- tetragonal NaAgGa$_2$Se$_4$ (sodium silver gallium selenide) in #82, element: Ag: a learned potential, harmonic, at constant volume, on a structure that the potential relaxed and DFT didn't harmonic heat capacity at 298 K by a learned potential 188.8 J/(mol K)
- BaNi4Sb4 in Cmcm, element: Ba: a learned potential, harmonic, at constant volume, on a structure that the potential relaxed and DFT didn't harmonic heat capacity at 298 K by a learned potential 216.0 J/(mol K)
- tetragonal Na$_4$CoO$_4$ (sodium cobalt oxide) in #114: a learned potential, harmonic, at constant volume, on a structure that the potential relaxed and DFT didn't harmonic heat capacity at 298 K by a learned potential 187.2 J/(mol K)
- hexagonal CaRh$_6$P$_4$ (calcium rhodium phosphide) in #187: a learned potential, harmonic, at constant volume, on a structure that the potential relaxed and DFT didn't harmonic heat capacity at 298 K by a learned potential 246 J/(mol K)
- orthorhombic anhydrous magnesium chloride (MgCl2) in #58: a learned potential, harmonic, at constant volume, on a structure that the potential relaxed and DFT didn't harmonic heat capacity at 298 K by a learned potential 68.7 J/(mol K) [experimental value: MgCl2 (R-3m): heat capacity = 71.4 J/(mol K) (298.15 K, evaluated compilation)]
- CsLiHgCl4 in I-4: a learned potential, harmonic, at constant volume, on a structure that the potential relaxed and DFT didn't harmonic heat capacity at 298 K by a learned potential 164.5 J/(mol K)
- hexagonal Ta$_6$Sn$_2$B (tantalum tin boride) in #189, element: Sn: a learned potential, harmonic, at constant volume, on a structure that the potential relaxed and DFT didn't harmonic heat capacity at 298 K by a learned potential 207.0 J/(mol K)
- orthorhombic CuK$_4$O$_2$Br in #65: a learned potential, harmonic, at constant volume, on a structure that the potential relaxed and DFT didn't harmonic heat capacity at 298 K by a learned potential 184.0 J/(mol K)